DFT results

Ir2ScSi2 (space group I4/mmm, No. 139) by r2SCAN meta-GGA -> nearest neighbours (Si–Si) 2.32 Å, nearest neighbours (Ir–Si) 2.37 Å, nearest neighbours (Sc–Si) 3.06 Å
SbZr (space group P63/mmc, No. 194) by r²SCAN+rVV10 -> interband ε2 (0.5 eV) 45, interband ε2 (0.75 eV) 39, interband ε2 (1 eV) 36, interband ε2 (1.25 eV) 30, interband ε2 (1.5 eV) 22, interband ε2 (2 eV) 13
Ba6GaZn2 (space group Immm, No. 71) by r2SCAN meta-GGA -> states at the Fermi level 0.83 per eV per atom
β-Ga2Se3 (space group Cc, No. 9) by GGA-PBEsol -> formation energy -0.6 eV/atom; vs measured: Ga2Se3 (phase not stated): formation enthalpy -406 kJ/mol
BaMgSr2 (space group P4mm, No. 99), keeping the BaSr2Zn lattice by r2SCAN meta-GGA -> resistivity from phonons at 300 K (in the basal plane) 53.58 μΩ cm, resistivity from phonons at 300 K (along c) 63.62 μΩ cm, electron-phonon coupling constant λ 0.360, electrons' mean free path at 300 K 5.314 nm
hexagonal GaTe, point defect Vac_Te by r²SCAN+rVV10 with HSE06 band edges -> transition level above valence band (0/-1) 0.44 eV, transition level below conduction band (0/-1) 0.45 eV, transition level above valence band (-1/-2) 0.69 eV, transition level below conduction band (-1/-2) 0.20 eV
orthorhombic Mo2C(101)/trigonal La2O3(01-11) by r²SCAN+rVV10 with HSE06 band edges (remark: this method failed a lab check: a barrier's change between two metals on one substrate) -> electron barrier 1.63 eV, hole barrier 3.64 eV
AgGe22MgO46 (space group P-1, No. 2) by r²SCANh -> formation energy -1.8 eV/atom
YbAuBi (space group P63mc), holes by r²SCAN + SOC (remark: The undoped crystal's own electrons and holes change the coefficient by 10 μV/K or more up to 10²¹ per cm³ at 300 K, up to 10²¹ at 600 K and up to 10²¹ at 900 K, and the second set's often at heavier doping and lower temperature too. Those values, of which some even have their sign reversed, hang on the overlap, and on giving electrons and holes the same relaxation time. r2SCAN can close a real gap) -> Seebeck coefficient at 900 K (doping 1e+18 per cm³) -96 μV/K, Seebeck coefficient at 900 K (doping 1e+19 per cm³) -96 μV/K, Seebeck coefficient at 900 K (doping 1e+20 per cm³) -97 μV/K, Seebeck coefficient at 900 K (doping 1e+21 per cm³) -105 μV/K
BiMo6Se8 (space group R-3, No. 148), neutral point defect Vac_Se (3-fold site), 30-atom supercell, referenced to the pure elements by HSE06 hybrid DFT (remark: doubtful: it includes the strain energy of another functional's geometry) -> formation energy 2.7 eV
Au2NbZr5 (space group P-4m2, No. 115) by GGA-PBEsol -> density of states within about 0.2 eV of the Fermi level 0.900 states/eV per atom, shear modulus (Hill average) 67.13 GPa, Young's modulus (Hill average) 173.8 GPa, elastic constant C11 262.0 GPa, elastic constant C12 73.61 GPa, elastic constant C13 80.29 GPa
NiSeO4·H2O (space group C2/c) by r²SCAN+U -> field gradient Vzz (Ni) 3.24 ×10²¹ V/m², field gradient's asymmetry (Ni) 0.19, quadrupole coupling size (Ni) 12.7 MHz, highest NQR line (Ni) 6.38 MHz, field gradient Vzz (H) 2.98 ×10²¹ V/m², field gradient's asymmetry (H) 0.08
SrNb2S6 (space group P-31m) by BLYP -> formation energy -1.2 eV/atom
zinc-blende GaAs (space group F-43m) by Boltzmann equation in the hybrid HSE06 -> share of the lattice thermal conductivity that is tunnelling between modes at 300 K by the Boltzmann equation in HSE06 0.00 %, ratio of the best direction's lattice thermal conductivity to the worst's at 300 K by the Boltzmann equation in HSE06 1.00, lattice thermal conductivity in its worst direction at 300 K by the Boltzmann equation in HSE06 45.05 W/(m K), mean width of the phonons, as a share of their frequency, at 300 K by the Boltzmann equation in HSE06 0.50 %, mean lattice thermal conductivity in HSE06 at 300 K 45.1 W/(m K); vs measured: thermal conductivity 0.46 W/(cm K), or 46 W/(m K) (300 K)
cubic SrF2(111) on trigonal MgCl2(0001) by r²SCAN+rVV10 with HSE06 band edges -> valence offset (film less substrate) -0.124 eV, conduction offset (film less substrate) 1.95 eV
Pm-3m LaZn(111) on R-3c Al2O3(01-12) by r²SCAN+rVV10 with HSE06 band edges (remark: this method failed a lab check: a barrier's change between two metals on one substrate) -> electron barrier 3.24 eV, hole barrier 4.95 eV
Ge2HfTiV2 (space group I4mm, No. 107), point defect Ta_V, 1 of 10 replaced by GGA-PBEsol -> density of states within about 0.4 eV of the Fermi level 0.592 states/eV per atom
C2H6N6 (space group P21/c, No. 14) by HSE06 hybrid DFT -> calculated least direct gap 5.29 eV, calculated band gap with spin-orbit coupling 5.27 eV
Pd2ZnZr3 (space group P4/mmm, No. 123) by r2SCAN meta-GGA -> plasma frequency 4.17 eV, rms Fermi velocity 3.70 ×10⁵ m/s, resistivity times mean free path 11.7 ×10⁻¹⁶ Ω m², lowest plasma frequency 3.64 eV, highest plasma frequency 4.42 eV, resistivity times mean free path along best axis 10.8 ×10⁻¹⁶ Ω m²
MgTiON (space group P4/nmm) by r2SCAN meta-GGA -> volume 9 Å³/atom
C14H9CuNO5(1 0 -1) surface (space group P21, No. 4), top layer CuO2H2, then C2H by r²SCAN+rVV10 -> moment within spheres of topmost atoms (Cu) 0.61 μB
GeSi (space group P-6m2, No. 187) by r2SCAN meta-GGA (remark: without LO-TO splitting) -> highest zone-center phonon frequency 471 cm-1; vs measured: Si0.5Ge0.5 (diamond-type random alloy, Fd-3m): highest zone-centre phonon 490 cm⁻¹ (film, 300 K, Raman scattering)
MnPdAs (space group P-62m) by r2SCAN meta-GGA -> states at the Fermi level per eV per atom of its element (Mn 3d) 0.14, states at the Fermi level per eV per atom of its element (Pd 4d) 0.23, states at the Fermi level per eV per atom of its element (As 4s) 0.056, states at the Fermi level per eV per atom of its element (As 4p) 0.35
Ba6Cd2In3Na (space group Immm, No. 71) by PET-MAD-S 1.6 (machine-learned potential) -> bulk modulus 23 GPa
As2In3P (space group Cmc21, No. 36) by GGA-PBEsol -> lowest optical phonon at the zone centre (negative if imaginary) 41.46 cm⁻¹, mean lattice thermal conductivity at 300 K 24.98 W/(m K), mean lattice thermal conductivity at 300 K with a single isotope of each element 25.02 W/(m K)
NaBO2 (space group I-42d), on the lattice of AgBO2 by SCAN+rVV10 -> calculated band gap 6.2 eV
Cd3BeS4 (space group P-43m), Cd vacancy by r²SCAN with HSE06 band edges (remark: further charges may be stable) -> transition level above valence band (+4/+2) 0.13 eV, transition level below conduction band (+4/+2) 2.63 eV, transition level above valence band (-1/-2) 1.39 eV, transition level below conduction band (-1/-2) 1.37 eV
LiErSeS (space group R3m) by HSE06 hybrid DFT (remark: 4f levels left out) -> calculated least direct gap 3.81 eV
C7H7ClO4 (space group P-1), +4.5% biaxial strain in the (010) plane by HSE06+D3 -> lattice constant a 3.936 Å, lattice constant b 7.837 Å, lattice constant c 13.57 Å, density 1.536 g/cm³, mean distance to the nearest neighbour 1.147 Å, shortest distance from Cl to its first shell of neighbours 1.723 Å; vs measured: C7H7ClO4 (P-1): a = 3.729, b = 8.243, c = 13.056 Å (single crystal, 120 K, single-crystal diffraction, on the paper's own axes)
Cu2Hf2Mg (space group P4/mbm, No. 127) by r2SCAN meta-GGA -> states at the Fermi level per eV per atom of its element (Hf 5d) 1.25, states at the Fermi level per eV per atom of its element (Cu 3d) 0.15
Fe2O9Se3 (space group P63/m, No. 176), at T = 600 K by r²SCAN+U -> frequency below which heat is carried in 100 nm grains (50%) 45 cm-1, frequency below which heat is carried in 100 nm grains (90%) 156 cm-1
InAl2P3 (space group Cc) by r2SCAN meta-GGA -> electron-phonon coupling λ with 0.1 holes per atom in r2SCAN 0.38, logarithmic mean energy of the phonons that couple with 0.1 holes per atom in r2SCAN 19.2 meV, superconducting temperature by anisotropic theory with 0.1 holes per atom in r2SCAN 0.5 K, superconducting temperature with 0.1 holes per atom in r2SCAN 0.5 K